DFT results

Task: estimate the EAM (force field) result for Co4 Ni3 Pd2 Pt1 (P4mm).
Answer: minimum optical phonon frequency ω_min at the Γ point (imaginary modes negative) 51.29 cm⁻¹

Task: estimate the r²SCAN result for Y2NiGa3 (Cm).
Answer: calculated bandgap 0.0 eV

Q: What does LDA give for NdN (P63mc)?
A: The minimum principal converse piezoelectric coefficient d with the field along the polar axis is -15.5 pC/N, the largest squared coupling factor of the thickness-shear mode is 31.2 %, the highest e31,f of a substrate-clamped film is 2.85 C/m² and the maximum energy harvesting figure of merit e31,f²/ε is 31.4 GPa.

Q: What does PBEsol give for Na1 Sb1 Te2 (C2/c) (remark: without LO-TO splitting)?
A: The highest optical phonon frequency at Γ is 181 cm⁻¹.

Task: estimate the HSE06 with spin–orbit coupling result for mobile electrons in H4 Mg1 Ni1 Yb1 (P213).
Answer: Seebeck coefficient at 300 K and a carrier concentration of 1e+18 cm⁻³ -683 uV/K, Seebeck coefficient at 300 K and a carrier concentration of 1e+19 cm⁻³ -485 uV/K, Seebeck coefficient at 300 K and a carrier concentration of 1e+20 cm⁻³ -290 uV/K and Seebeck coefficient at 300 K and a carrier concentration of 1e+21 cm⁻³ -115 uV/K

Q: What does r²SCAN give for F8 H2 Na2 Sn1 (C2/m)?
A: The atomic volume is 12 Å³ per atom.

Q: What does r2SCAN+U give for As2 Cr1 Mg1 O7 (P21/c)?
A: The separation of the two highest valence bands in the VBM spin channel is 0.01 eV.

Task: estimate the BEEF-vdW result for Al3 Au1 Y3 Zn2 (P-62m).
Answer: atomic volume 21 Å³ per atom

Task: estimate the r2SCAN with HSE06 band edges result for Al on Ti's site in Sr2TiO(PO4)2 (Cc) (remark: further charges may be stable).
Answer: zero-phonon energy for electron capture at a centre of charge 0 2.97 eV, Franck–Condon shift for electron capture at charge 0 1.70 eV, average phonon energy for electron capture in charge state 0 64 meV, lower bound on the HR factor for electron capture at charge 0 26.5 and emission peak energy for radiative electron capture in charge state 0 1.27 eV

Q: What does r2SCAN with spin–orbit coupling give for free holes in B1 Mg1 O3 Rb1 (P213) (remark: The holes are so heavy that they may hop rather than move in bands, which the calculation assumes)?
A: The peak thermoelectric power factor per relaxation time at 300 K is 17 ×10¹⁰ W/(m K² s), the peak thermoelectric power factor per relaxation time at 600 K is 16 ×10¹⁰ W/(m K² s) and the peak thermoelectric power factor per relaxation time at 900 K is 14 ×10¹⁰ W/(m K² s).

Task: estimate the r2SCAN+rVV10 result for BiScCl6 (C2).
Answer: conduction-band effective mass 17.00 m₀

Q: What does r2SCAN+rVV10 give for Cs4 H6 Pt1 (Im-3m)?
A: The V_zz(Cs) is -16.6 ×10²¹ V/m², the asymmetry parameter of the electric field gradient at Cs is 0.00, the abs(C_Q) for Cs is 1.37 MHz, the highest nuclear quadrupole resonance frequency of cesium is 0.294 MHz, the V_zz(Pt) is 0.00 ×10²¹ V/m² and the V_zz(H) is 1.19 ×10²¹ V/m².

Task: estimate the PBEsol result for D024 TiNi3.
Answer: formation energy from the elements -0.5 eV/atom
In experiments on it, the formation enthalpy is -175 kJ/mol (solution calorimetry in liquid Al).

Task: estimate the r²SCAN result for B1 C1 Sc1 (Immm).
Answer: reflectivity at 450 nm 52 %, reflectivity at 550 nm 53 %, reflectivity at 633 nm 55 % and reflectivity at 650 nm 56 %

Q: What does r2SCAN+U+rVV10 give for Br2 Co1 O3 Te1 Zn1 (Pccn)?
A: The calculated bandgap is 3.4 eV.

Q: What does r2SCAN with HSE06's shift give for non-crystalline hafnium zirconium tantalum oxide (Zr/(Hf+Zr+Ta) = 0.35, Ta/(Hf+Zr+Ta) = 0.25) (remark: a learned potential made the glass)?
A: The calculated Tauc gap energy E_T is 4.950 eV and the refractive index at 633 nm is 2.156.